* Ag2RhCa3 [Cmmm, No. 65]: DFT (r2SCAN) electric field gradient (EFG) V_zz at rhodium nuclei -0.65 ×10²¹ V/m², η of the EFG at Rh 0.77
* AuIrBa4Br2 [P2/m, No. 10]: r2SCAN+rVV10 calculated SOC-corrected band gap 0.00 eV
* Tl13Sb5O2(001) slab [P-1, No. 2]: DFT (r2SCAN) (remark: on the second side of (001), nearest to O and Sb) energy of dissociatively adsorbed H2O with adjacent fragments, using the r²SCAN functional -0.28 eV
* Pt2MgBaO6 [C222_1, No. 20]: hybrid DFT (HSE06) calculated min. direct gap 4.06 eV
* Sn2InGe4Te8 [P-1, No. 2]: r2SCAN+rVV10 density 5.85 g/cm^3, ΔE vs. competing phases 111 meV/atom, cohesive energy of the solid 3.14 eV atom⁻¹, N(E_F) 0.31 per eV per atom
* MoSc2O6 [P321, No. 150], temperature: 900, bands: hse06, carriers: electrons, doping: 19: derived from AMSET without the carriers' screening of phonons (r2SCAN's bands fitted to HSE06's, with spin-orbit coupling), and from the phonons' Boltzmann equation (r2SCAN+U) peak n-type ZT at 900 K with the lattice thermal conductivity scaled from 300 K 0.0553
* K2ZnCr4O14·2H2O [P-1]: DFT (r2SCAN) V/N 13.4 Å3/atom [expt.: volume = 13.58 Å³/atom (diffraction)]
* Ru7B3 [P6_3mc, No. 186], neutral B vacancy, B-rich: DFT (r2SCAN) formation energy of the unrelaxed defect 1.44 eV, change in total magnetic moment 0.0 μB
* ZnNi6Ti5 [Immm, No. 71]: DFT (r2SCAN) absorption cross section per particle volume (C_abs/V) for a small sphere immersed in water, 400 to 700 nm 10 μm²/μm³, absorption cross section per particle volume (C_abs/V) for a small sphere immersed in water, 700 to 1350 nm 7.2 μm²/μm³
* K3AlS3 [C2/m]: r2SCAN+rVV10 V/N 27.9 Å3/atom
* Y3ScCSb2 [Immm]: DFT (r2SCAN) electric field gradient (EFG) V_zz at antimony nuclei 6.51 ×10²¹ V/m², η of the EFG at Sb 0.14, magnitude of the Sb quadrupole coupling constant 85.5 MHz, highest NQR transition frequency for Sb 25.5 MHz
* Hg2Zn3Se3Te2 [Cm]: DFT (r2SCAN) electron band mass 0.05 mₑ
* beta-iron tetraphosphide: DFT (r2SCAN) elastic constant C46 14.6 GPa
* Ho2CrO6 [C2/c]: DFT (r2SCAN) (remark: 4f levels left out) calculated min. direct gap 2.01 eV
* Al(110) (Fm-3m) deposited on AlInAs2(112) (P-4m2) [zincblende (110)]: r2SCAN+rVV10 minimum interfacial distance 2.45 angstrom, interface dipole Δ -0.474 eV
* RuCoNiAl3 [P4mm]: PET-OMat-S (machine-learned potential) c44 114.1 GPa, Hill-averaged Poisson ratio 0.266, polycrystalline longitudinal sound velocity 6.688 km/s, isotropic aggregate V_S 3.779 km/s, Debye temperature from elastic wave velocities 539.6 K